La4PTe3 (space group Pm-3m, no. 221); LDA; volume: 30.6 Å³/atom
CaNiF6 (space group R-3, no. 148); r2SCAN; volume: 12.8 Å³/atom
LiGa (space group Fd-3m, no. 227); PBE+D3(BJ); volume: 14.3 Å³/atom; vs observed: volume 14.54 Å³/atom (diffraction)
MnP2O6 (space group I4122, no. 98); PBE; volume: 30.2 Å³/atom; vs observed: MnP2O6 (C2/c): volume 12.59 Å³/atom (diffraction)
LiSbO3 (space group R3c, no. 161); r2SCAN+rVV10; volume: 10.1 Å³/atom; vs observed: LiSbO3 (Pnna): volume 10.78 Å³/atom (diffraction)
TaW2Tc (space group I-4, no. 82); r2SCAN; volume: 16.0 Å³/atom
β′-AuZn; CHGNet 0.3.0 (machine-learned potential); volume: 16.3 Å³/atom; vs observed: volume 15.48 Å³/atom (diffraction)
double perovskite Ca2AlTaO6; r2SCAN; volume: 11.1 Å³/atom
Cs2MnVF6 (space group Fm-3m, no. 225); r2SCAN+U; volume: 15.9 Å³/atom
CrSeBr (space group P3m1, no. 156); PBE; volume: 27.1 Å³/atom
α-quartz SiO2 (space group P3121, no. 152), -0.5% (0001) biaxial strain; Tersoff (force field); volume: 13.7 Å³/atom; vs observed: unstrained SiO2 (P3121): volume 12.56 Å³/atom (diffraction)
RbLiTe (space group P4/nmm, no. 129); r2SCAN; volume: 32.6 Å³/atom
fluorite-type NbH2 (space group Fm-3m), +1.2% uniaxial strain along [001]; PET-OMat-S (machine-learned potential); volume: 8.0 Å³/atom; vs observed: unstrained NbH2 (Fm-3m): volume 7.92 Å³/atom (diffraction)
NaLaTi2O6 (space group R3, no. 146); r2SCAN; volume: 11.6 Å³/atom
LiMg2F5 (space group Pmn21, no. 31); r2SCAN; volume: 10.6 Å³/atom
ordered Ge0.75Si0.25 (space group P-4m2, no. 115), +3% (001) biaxial strain; PBE; volume: 23.8 Å³/atom
ordered In0.5Ga0.5N (space group R-3m, no. 166), under uniaxial strain of +3% in the [0001] direction; GFN1-xTB (tight binding); volume: 12.7 Å³/atom
cubic BAs (space group F-43m, no. 216), -2.4% (001) biaxial strain; r2SCAN; volume: 13.2 Å³/atom; vs observed: unstrained BAs (F-43m): volume 13.63 Å³/atom (diffraction)
Lu5Mn6C9 (space group I-43m); r2SCAN; volume: 12.5 Å³/atom
AgCl2 (space group Pbca, no. 61); PBE; volume: 26.7 Å³/atom
InCl (space group Cmcm); LDA; volume: 26.2 Å³/atom; vs observed: InCl (P213): volume 29.56 Å³/atom (diffraction)
LiCo2FeO4 (space group I-42m, no. 121); r2SCAN; volume: 11.1 Å³/atom
LaPd3S4 (space group Pm-3n, no. 223); r2SCAN; volume: 19.4 Å³/atom
Li2EuSiO4 (space group I-42m, no. 121); r2SCAN; volume: 11.1 Å³/atom
Ca2ThP2 (space group R-3m); r2SCAN+rVV10; volume: 29.8 Å³/atom
ordered ZnSn0.5Ge0.5N2 (space group Pmn21, no. 31); r2SCAN; volume: 12.3 Å³/atom
Na4FeO3 (space group Cmc21, no. 36); r2SCAN; volume: 15.9 Å³/atom; vs observed: Na4FeO3 (Cc): volume 14.99 Å³/atom (diffraction)
NiSi2 (space group Fm-3m), -0.75% uniaxial strain along [001]; PET-OMat-S (machine-learned potential); volume: 13.3 Å³/atom; vs observed: unstrained NiSi2 (Fm-3m): volume 13.17 Å³/atom (diffraction)
LiHfZr3Cl4 (space group R-3m, no. 166); r2SCAN+D4; volume: 21.1 Å³/atom
3R-CaSi2 (space group R-3m, no. 166), under uniaxial strain of +1.2% in the [11-20] direction; r2SCAN; volume: 22.6 Å³/atom; vs observed: unstrained CaSi2 (P-3m1): volume 22.25 Å³/atom (diffraction)
B1 TiC, pressure: 3 GPa; PET-OMAD-S (machine-learned potential); volume: 9.8 Å³/atom; vs observed: TiC (Fm-3m) at ambient pressure: volume 10.13 Å³/atom (diffraction)
2H-MoSe2 (space group P63/mmc); r2SCAN; volume: 21.7 Å³/atom